Simulation summary

compound & space group & system & observed & functional & remark & result \\
\hline
orthorhombic Sr3CaTl2N2 & Amm2 & - & - & rev-vdW-DF2 & - & volumetric mass density 6.13 g cm⁻³; decomposition energy (negative if stable) 0 meV per atom; N(E_F) 0.43 per eV per atom \\
tetragonal RbSe2 & I4/mmm & - & - & DFT (r2SCAN) & - & density of states N(E) averaged over approximately E_F ± 0.2 eV 0.993 states/eV per atom; mean carrier speed at the Fermi energy 2.905 10⁵ m/s; directionally averaged bare plasma frequency 2.875 eV; Drude ħω_p (ab-plane component) 1.996 eV; Drude plasma energy ħω_p along the c axis 4.103 eV; direction-averaged resistivity scaling figure of merit (ρ_0λ) 19.98 10⁻¹⁶ Ω m² \\
rhombohedral Y2CCl & R-3m & - & - & DFT (r2SCAN) & - & heat of formation -1.33 eV per atom \\
cubic ordered Sn0.5Ge0.5 & F-43m & -3% biaxial strain in the (001) plane & - & SCAN & - & computed band gap E_g 0.00 eV \\
gamma-CuI & F-43m & - & electron mass = 0.3 m_e (γ, zincblende) & DFT (r2SCAN) & - & electron effective mass 0.18 mₑ \\
triclinic Na13Ni7O20 & P1 & - & - & r²SCAN+U & - & maximum local magnetic moment 1.07 μB; saturation magnetization 0.00 T; energy by which FM order is favored over the best competing order -8 meV per magnetic atom \\
trigonal KGe2H & P3m1 & - & - & DFT (r2SCAN) & - & phonon-screened binding energy E_b of the lowest-energy exciton 0.0070 eV; ground-state exciton radius with lattice screening 86.4 Å; relative decrease in lowest-exciton binding energy from ionic screening 38 %; 90th-percentile phonon energy weighted by contribution to ionic screening 208 meV \\
antiperovskite Sr3NSb & Pm-3m & +2.4% biaxial strain in the (111) plane, other dimensions held & unstrained Sr3NSb (Pm-3m): band gap = 1.15 eV (powder, diffuse reflectance) & DFT-LDA & doubtful: the gap is so narrow that the bands may be crossed or inverted & computed band gap E_g 0.12 eV \\
omega-Ti & - & at 3 GPa & - & DFT (PBE) & doubtful: the average over energy may be far from the value at the Fermi level itself, and can even change the other way & density of states N(E) averaged over approximately E_F ± 0.2 eV 0.939 states/eV per atom \\
orthorhombic BaSi2O5 & Pmn21 & - & - & hybrid DFT (HSE06) & - & computed band gap E_g 6.70 eV \\
orthorhombic LiCaN & Pnma & - & - & DD-r²SCANH & - & computed band gap E_g 3.02 eV \\
tetragonal Tl2FeGaSe4 & P-4m2 & - & - & r²SCAN+rVV10 & - & electron density-of-states effective mass 0.43 mₑ; minimum directional electron effective mass 0.40 mₑ; heaviest principal electron mass 0.50 mₑ; CB to CB+1 separation ΔE at the CBM k-point 0.20 eV; hole density-of-states effective mass 1.44 mₑ; minimum eigenvalue of the hole effective-mass tensor 0.57 mₑ \\
hexagonal BaPb2Cl6 & P-62m & - & - & the Wannier-Mott model (on r²SCAN's masses and permittivity) & - & Wannier-Mott exciton binding energy 0.306 eV; effective Bohr radius of the Mott-Wannier exciton 5.4 Å \\
ZrNi3H4 & P-43m & - & - & DFT (r2SCAN) & - & magnetic moment per atom 0.00 μB/atom \\
rock-salt LiCl & - & at 2 GPa & LiCl (Fm-3m) at ambient pressure: band gap = 9.4 eV & DFT (PBE) & - & computed band gap E_g 6.58 eV \\
Na2Cu2TeO6 & C2/m & - & - & DFT (PBE) & - & maximum local magnetic moment 0.56 μB; saturation magnetization 0.00 T; energy by which FM order is favored over the best competing order -23 meV per magnetic atom \\
FeNiPdPt & P42/mmc & - & - & DFT (r2SCAN) & - & computed band gap E_g 0.00 eV \\
rhombohedral KYSe2 & R-3m & on the lattice of KYS2 & - & PBE0@PBE & - & computed band gap E_g 3.17 eV \\
cubic RbCaF3 & Pm-3m & - & density = 3.429 g/cm³ (cubic perovskite, 298 K, X-ray density) & DFT (r2SCAN) & - & volumetric mass density 3.44 g cm⁻³; decomposition energy (negative if stable) -16 meV per atom; atomisation energy per atom 4.81 eV per atom \\
NiPdCl6 & R-3 & - & - & r²SCAN+rVV10 & - & magnetic moment per atom 0.00 μB/atom \\
orthorhombic TaWAl6 & Cmmm & - & - & DFT (PBEsol) & without LO-TO splitting & maximum zone-center phonon frequency (no LO-TO splitting) 399 cm^-1 \\
monoclinic CuAl5 & P2/m & on the lattice of AgAl5 & - & DFT (PBE) & - & density of states N(E) averaged over approximately E_F ± 0.2 eV 0.385 states/eV per atom \\
cubic BaNbO3 & Pm-3m & - & - & DFT (PBE) & - & density of states N(E) averaged over approximately E_F ± 0.4 eV 0.235 states/eV per atom \\
tetragonal NaTiAs & P4/nmm & - & - & DFT (r2SCAN) & - & volumetric mass density 3.85 g cm⁻³; decomposition energy (negative if stable) 99 meV per atom; atomisation energy per atom 3.60 eV per atom; N(E_F) 0.28 per eV per atom \\
TiSeS & P-3m1 & - & - & DFT (PBEsol) & - & logarithmic average phonon frequency ω_log 15.2 meV; defect-free London length λ_L 101 nm; clean-limit coherence length 555 nm; relative spread of the superconducting gap Δ_k across the Fermi surface 84 %; λ⟨ω²⟩ 160 meV² \\
orthorhombic KAu2Bi & Cmcm & - & - & r²SCAN+rVV10 & - & volumetric mass density 9.00 g cm⁻³; atomisation energy per atom 2.95 eV per atom; N(E_F) 0.07 per eV per atom \\
3C-SiC & F-43m & -1% uniaxial strain along [110] & unstrained SiC (β (cubic), F-43m): bulk modulus = 224 GPa & DFT (PBEsol) & - & compression modulus 228 GPa \\
CaSnPbCl6 & P312 & +2.4% biaxial strain in the (0001) plane & - & HSE06@PBE & - & computed band gap E_g 3.62 eV \\
cubic perovskite PbGeO3 & - & - & - & Boltzmann equation in r²SCAN & - & average κ_L (r2SCAN, 300 K) 3.97 W/(m K) \\
rhombohedral TlCoS2(0001) surface & R-3m & no spin & - & r²SCAN+rVV10 & - & workfunction 3.47 eV \\
trigonal HfSnS4 & P3m1 & P replacing S (P_S) (site 3 of 4), 6.25% P & - & DFT-LDA & - & computed maximum bandgap in the neighbourhood of the Fermi energy 0.615 eV; computed energy separation between the highest filled and lowest empty states 0.000 eV \\
monoclinic Fe3Sb2O10 & C2 & - & - & r²SCAN+U & - & volumetric mass density 5.85 g cm⁻³; decomposition energy (negative if stable) 107 meV per atom \\